Calculated properties

Rb2PoBr6 (Fm-3m), compare: elements | DFT-LDA | volume in the local-density approximation 32.50 Å³/atom | LDA formation energy -1.094 eV/atom
KBSe2 (Fddd), compare: mixture | DFT-LDA | volume in the local-density approximation 23.13 Å³/atom | LDA formation energy -0.585 eV/atom
CrO₂F₂ (Fdd2), compare: mixture | DFT-LDA | volume in the local-density approximation 14.68 Å³/atom | LDA formation energy -2.069 eV/atom [experiment: CrO2F2 (P21/c): volume 12.49 Å³/atom (153 K, diffraction)]
LiOH·H₂O (P2), compare: structure | DFT-LDA | volume in the local-density approximation 6.14 Å³/atom | LDA formation energy -1.464 eV/atom [experiment: LiH3O2 (C2/m): volume 7.59 Å³/atom (diffraction); LiOH(H2O) (C2/m): formation enthalpy -188.77 kcal/mol (single crystal, 298 K)]
LiRuIn₂ (Fm3̄m), compare: mixture | DFT-LDA | volume in the local-density approximation 16.06 Å³/atom | LDA formation energy -0.198 eV/atom [experiment: volume 16.69 Å³/atom (diffraction)]
LaAuGe (P6₃mc), compare: elements | DFT-LDA | volume in the local-density approximation 22.39 Å³/atom | LDA formation energy -0.909 eV/atom [experiment: volume 23.45 Å³/atom (diffraction)]
C49 TiGe₂, compare: mixture | DFT-LDA | volume in the local-density approximation 15.26 Å³/atom | LDA formation energy -0.514 eV/atom [experiment: TiGe2 (Fddd): volume 15.97 Å³/atom (diffraction)]
LiTl₂LuF₆ (Fm3̄m), compare: mixture | DFT-LDA | volume in the local-density approximation 14.03 Å³/atom | LDA formation energy -3.040 eV/atom
ZnSiO₃ (Cmme), compare: mixture | DFT-LDA | volume in the local-density approximation 13.59 Å³/atom | LDA formation energy -2.516 eV/atom [experiment: ZnSiO3 (C2/c): volume 11.05 Å³/atom (diffraction); ZnSiO3 (phase not stated): formation enthalpy -1260 kJ/mol (298 K)]
V-phase Sc₂AlSi₂, compare: elements | DFT-LDA | volume in the local-density approximation 16.53 Å³/atom | LDA formation energy -0.794 eV/atom
B1 LaSb, compare: elements | DFT-LDA | volume in the local-density approximation 32.78 Å³/atom | LDA formation energy -1.258 eV/atom [experiment: volume 34.35 Å³/atom (diffraction), formation enthalpy -261.1 kJ/mol (300 K, direct-reaction isoperibol calorimetry)]
LaPt₃ (Pm3̄m), compare: elements | DFT-LDA | volume in the local-density approximation 17.72 Å³/atom | LDA formation energy -0.820 eV/atom [experiment: volume 16.91 Å³/atom (diffraction)]